rhombohedral MnAuSe2 in R-3m
functional: DFT (r2SCAN)
net spin moment: 0.0 μB/atom

trigonal Mg2CoO3 in P-3m1
functional: BEEF-vdW
net spin moment: 0.5 μB/atom

SrScIrO6 in P312
functional: DFT (r2SCAN)
net spin moment: 0.2 μB/atom

tetragonal KZn2Bi2 in I4/mmm
functional: r2SCAN+rVV10
net spin moment: 0.0 μB/atom

tetragonal Fe6SnGe in P4/mmm
functional: vdW-DF-cx+SOC
net spin moment: 1.7 μB/atom

trigonal CoTc2O8 in P-3m1
functional: r2SCAN+U+rVV10
net spin moment: 0.3 μB/atom

trigonal Zr2PbO in P-3m1
functional: DFT (r2SCAN)
net spin moment: 0.0 μB/atom

monoclinic V2MnSn5Si in C2
functional: SCAN
net spin moment: 0.6 μB/atom

tetragonal Ta5Mn4Fe in P4/mmm, at p = 16 GPa
functional: PBEsol+SOC
net spin moment: 0.1 μB/atom

orthorhombic NaMnVO4 in Pnma
functional: r2SCAN+U
net spin moment: 0.0 μB/atom

rhombohedral SnV6O12 in R-3
functional: r2SCAN+U
net spin moment: 0.5 μB/atom

rhombohedral vanadium sesquioxide, +1% strain applied along the [11-20] axis
functional: DFT-PBEsol
net spin moment: 0.4 μB/atom

calcite-type vanadium borate
functional: r2SCAN+rVV10
net spin moment: 0.4 μB/atom
expt.: net moment = 0.362 μB/atom (from static magnetisation)

rhombohedral MnCr2TiO6 in R3
functional: r2SCAN+U
net spin moment: 0.1 μB/atom

triclinic Pb5HfSi4O15 in P1
functional: DFT (r2SCAN)
net spin moment: 0.0 μB/atom

orthorhombic Ba5Sc6O14 in Cmc21
functional: DFT (r2SCAN)
net spin moment: 0.0 μB/atom

tetragonal Ti2MnFeNi2Al2 in P-4m2
functional: DFT-PBEsol
net spin moment: 0.1 μB/atom

rhombohedral Fe2Ni2Ga in R-3m, lattice fixed to that of Fe2Ni2Al
functional: DFT (LDA)
net spin moment: 1.2 μB/atom

hexagonal TlTiTe2 in P63/mmc
functional: DFT (r2SCAN)
remark: the magnetic order is undecided
net spin moment: 0.2 μB/atom

monoclinic MoMnP in P21/m
functional: DFT (r2SCAN)
net spin moment: 0.0 μB/atom

rhombohedral Sc5Al2 in R-3m
functional: DFT (r2SCAN)
net spin moment: 0.0 μB/atom

orthorhombic MnIn2Cl4 in Pbam
functional: r2SCAN+U+rVV10
net spin moment: 0.0 μB/atom

cubic barium selenide in Pm-3m
functional: r2SCAN+rVV10
net spin moment: 0.0 μB/atom

CaSb2O4 in P42/mbc
functional: DFT (r2SCAN)
net spin moment: 0.0 μB/atom